Calculated properties

Al(100) [Fm-3m]/CrB(010) [Cmcm], coincidence cell 3 by r2SCAN+rVV10 => interface separation energy 4.59 J/m2, shortest nearest-neighbour distance across the interface 2.26 angstrom, contact potential difference Φ(Al) − Φ(CrB) -0.00660 eV
BaCa2Mg3 [P4/mmm] by DFT (r2SCAN) => K_0 22 GPa
CdFeO4 [P2/c] by DFT (r2SCAN) => enthalpy of formation -1.0 eV/atom
IrGa3 [P42/mnm], electrons by HSE06 with spin–orbit coupling => Seebeck coefficient (1e+18 cm⁻³ doping, 900 K) 1 μV/K, Seebeck coefficient (1e+19 cm⁻³ doping, 900 K) -6 μV/K, Seebeck coefficient (1e+20 cm⁻³ doping, 900 K) -70 μV/K, Seebeck coefficient (1e+21 cm⁻³ doping, 900 K) -106 μV/K
Cu2SnSb [P-6m2] by PET-OMat-S (machine-learned potential) => cell volume per atom 19 Å^3/atom
CuSe2(010) [Pnnm]/Bi2Te3(0001) [R-3m] by r2SCAN+rVV10 => shortest nearest-neighbour distance across the interface 3.48 angstrom, interface dipole potential 0.238 eV
KNaZn2Bi2 [P4mm] by DFT (r2SCAN) => cell volume per atom 29 Å^3/atom
mullite-type Bi2Fe2Al2O9 by r2SCAN+U => mass density 6.20 g/cm^3, decomposition energy (negative if stable) 19 meV/atom
Ga2AlB2N5 [R3m] by r2SCAN0+SOC => theoretical E_g (direct) 5.798 eV
BeCdSn2As4 [I-4] by r2SCAN+rVV10 and r2SCAN => effective LO phonon energy ħω_LO 27 meV
δ-uranium trioxide, point defect Cu_i by r2SCAN with HSE06 band edges (remark: further charges may be stable; The perfect crystal gains by a distortion that a defect or a carrier set off in another calculation, so it is probably unstable at 0 K, and these numbers are for the undistorted form) => transition level ε(+3/+2) measured down from the CBM 2.22 eV, transition level ε(+2/+1) measured from the VBM 2.02 eV, transition level ε(+2/+1) measured down from the CBM 1.22 eV, transition level ε(+1/0) measured from the VBM 2.31 eV, transition level ε(+1/0) measured down from the CBM 0.93 eV
Nb2Cr3Al [R-3m], point defect Nb_Cr (q = 0), supercell of 24 atoms by DFT (PBEsol) => density of electronic states g(E) within roughly 0.4 eV on either side of the Fermi level 0.643 states/eV per atom
C4H9NO4Se [Pc] by HSE06+D3 => theoretical E_g (direct) 5.340 eV
Ni7CuZn4 [P-1] by DFT (r2SCAN) => average volume of nickel atoms by Bader partitioning 11.5 Å³, average volume of copper atoms by Bader partitioning 11.0 Å³, average volume of zinc atoms by Bader partitioning 11.0 Å³
Nb2WAl [Fm-3m] by hybrid DFT (HSE06) (remark: doubtful: the cell is unstable against strain in DFT) => C11 183.7 GPa, C12 210.9 GPa, C44 82.42 GPa
ZrSnW2N6 [P-3] by r2SCAN+rVV10 => net spin moment 0.0 Bohr magnetons per atom
HgCdS2 [Pna21], at 300 K by r2SCAN+rVV10 => κ_L,a 0.66 W/(m·K), κ_L along b 0.70 W/(m·K), lattice thermal conductivity along the c axis 0.75 W/(m·K)
KAl3SnBiSb3 [P3m1] by hybrid DFT (HSE06) => theoretical energy gap 0.8 eV
SrPtGa2 [Cmcm] by DFT (r2SCAN) => ρλ along the worst axis 33.1 ×10⁻¹⁶ Ω m²
rock-salt cesium fluoride [Fm-3m] by vdW-DF-cx => enthalpy of formation -2.8 eV/atom; vs experiment: formation enthalpy = -554.8 kJ/mol, or -2.875 eV/atom (298 K, thermochemical table)
Ba2CuSnS5 [Cmc21] by r2SCAN+rVV10 => net spin moment 0.0 Bohr magnetons per atom
InAl2P2Sb [P3m1], (11-20) face, 8.1-Å-thick slab by HSE12 => theoretical energy gap 1.6 eV
Pd4Sb [Cmmm] by DFT (r2SCAN) => C_abs/V of a small sphere in water (400–700 nm) 20 μm²/μm³, C_abs/V of a small sphere in water (700–1350 nm) 5.4 μm²/μm³
LaRhPd2Al4 [R-3m], point defect Pd_Rh (q = 0), 32 atoms per supercell, pure elements as reference by DFT (PBEsol) => defect formation enthalpy ΔH_f 0.3 eV